Within r2SCAN+U, Pu(NO2)3 [R3m] is found to have a volume of 12.6 Å³/atom.

Within r2SCAN, trigonal Ti29TaN31 [P3m1] is found to have a volume of 9.5 Å³/atom.

Within TM, cubic ordered PdAl0.75In1.25 [P-43m] is found to have a volume of 19.9 Å³/atom.

monoclinic K2BaCd2O4 [C2/m] was studied in PBEsol, where its volume equals 19.5 Å³/atom.

orthorhombic lanthanum pyrosilicate [Pnma] was studied in HSE06, where its volume equals 14.7 Å³/atom. When La2Si2O7 (P-1) is measured, the volume is 13.17 Å³/atom (diffraction).

Within TM, orthorhombic tantalum(V) oxide [Pmmn] is found to have a volume of 14.0 Å³/atom. As measured, Ta2O5 (Pmmm) has a volume of 12.73 Å³/atom (diffraction).

Within r2SCAN, tetragonal SrLaIn2 [P4/mmm] is found to have a volume of 32.1 Å³/atom.

Within GFN1-xTB (tight binding), Ge5Si2 [R3m] (at 6 GPa) is found to have a volume of 22.1 Å³/atom.

tetragonal CdHgOTe [P-4] (+0.75% biaxial strain in the (001) plane) was studied in r2SCAN, where its volume equals 24.7 Å³/atom.

monoclinic Al2SnO5 [C2/c] was studied in r2SCAN+rVV10, where its volume equals 9.7 Å³/atom.

Within PBEsol, rhombohedral Sn3PtS7Te [R3m] (+2% uniaxial strain along [0001]) is found to have a volume of 24.1 Å³/atom.

Within r2SCAN+D3(BJ), Bi6Se4S2Te3 [P-1] is found to have a volume of 30.3 Å³/atom.

Within r2SCAN+U, tetragonal Sr2TiTaO6 [P4/mmm] is found to have a volume of 12.7 Å³/atom.

orthorhombic chromium thiochloride [Pmmn] was studied in r2SCAN+rVV10, where its volume equals 19.9 Å³/atom.

Within r2SCAN, rocksalt magnesium selenide [Fm-3m] is found to have a volume of 20.5 Å³/atom.

Within r2SCAN, monoclinic CaCrOTe2 [C2/m] is found to have a volume of 21.7 Å³/atom.

Within r2SCAN, MgRuNi2C [P4/mmm] is found to have a volume of 11.5 Å³/atom.

Within PBEsol, rhombohedral InFeB2O6 [R-3] (+2% uniaxial strain along [11-20]) (remark: not the ground state) is found to have a volume of 9.8 Å³/atom.

tetragonal La3Pd2 [I4/mmm] was studied in r2SCAN (remark: doubtful: it relaxed to a cell whose proportions differ from the given one's by over 8%), where its volume equals 28.0 Å³/atom.

Within SevenNet-0 (machine-learned potential), tetragonal Sc3TaCo4 [P4/mmm] is found to have a volume of 15.0 Å³/atom.

tetragonal RuNi2Si2 [I4/mmm] was studied in SevenNet-0 (machine-learned potential), where its volume equals 12.6 Å³/atom.

tetragonal ZrAgSn [I4mm] was studied in r2SCAN+D3(BJ)-ATM, where its volume equals 20.8 Å³/atom.

tetragonal ordered Ta0.75Nb0.25Cr2 [P-4m2] was studied in r2SCAN, where its volume equals 13.6 Å³/atom.

monoclinic CeUBr2Cl4 [Pm] was studied in r2SCAN+U, where its volume equals 27.9 Å³/atom.